Computed values

PoCl (space group C2/m, monoclinic) was studied in r²SCAN, where its r²SCAN bandgap excluding SOC equals 0.65 eV. KBaSiO₃(OH) (space group P2₁, monoclinic) was studied in r²SCAN, where its r²SCAN bandgap excluding SOC equals 4.65 eV. C2H4LiN5O6 (space group C2/c) was studied in r²SCAN, where its r²SCAN bandgap excluding SOC equals 3.13 eV. Sc₂Br₂Cl (space group C2/m, monoclinic) was studied in r²SCAN, where its r²SCAN bandgap excluding SOC equals 0.78 eV. CsNF₆ (space group R3̄m, rhombohedral) was studied in r²SCAN, where its r²SCAN bandgap excluding SOC equals 2.62 eV. Within r²SCAN, K₃Tl(SeO₄)₂ (space group P3̄m1, trigonal) is found to have a r²SCAN bandgap excluding SOC of 3.94 eV. Within r²SCAN, RbNaGeF6 (space group P312) is found to have a r²SCAN bandgap excluding SOC of 7.09 eV. Within r²SCAN, KBe₂AlF₈ (space group R3̄m, rhombohedral) is found to have a r²SCAN bandgap excluding SOC of 7.62 eV. Within r²SCAN, BaAg₂S₂ (space group Pnma, orthorhombic) is found to have a r²SCAN bandgap excluding SOC of 0.86 eV. Within r²SCAN, Be₂ICl₃ (space group Cm, monoclinic) is found to have a r²SCAN bandgap excluding SOC of 5.90 eV. Sr4GeS5 (space group I4) was studied in r²SCAN, where its r²SCAN bandgap excluding SOC equals 2.74 eV. In the lab, Cu2GaAlTe4 (alloy, I-42d) shows a band gap of 1.45 eV (nanostructure). Within r²SCAN, Cu₂GaAlTe₄ (space group I4̄2m, tetragonal) is found to have a r²SCAN bandgap excluding SOC of 0.54 eV. Within r²SCAN, SrCuN (space group Pnma, orthorhombic) is found to have a r²SCAN bandgap excluding SOC of 0.36 eV. Within r²SCAN, CsK₃As₂O₅ (space group Cm, monoclinic) is found to have a r²SCAN bandgap excluding SOC of 3.55 eV. Rb₂Zn₂Te₂S (space group C2/m, monoclinic) was studied in r²SCAN, where its r²SCAN bandgap excluding SOC equals 1.89 eV. BaAg2Se2 (space group Pnma) was studied in r²SCAN, where its r²SCAN bandgap excluding SOC equals 0.72 eV.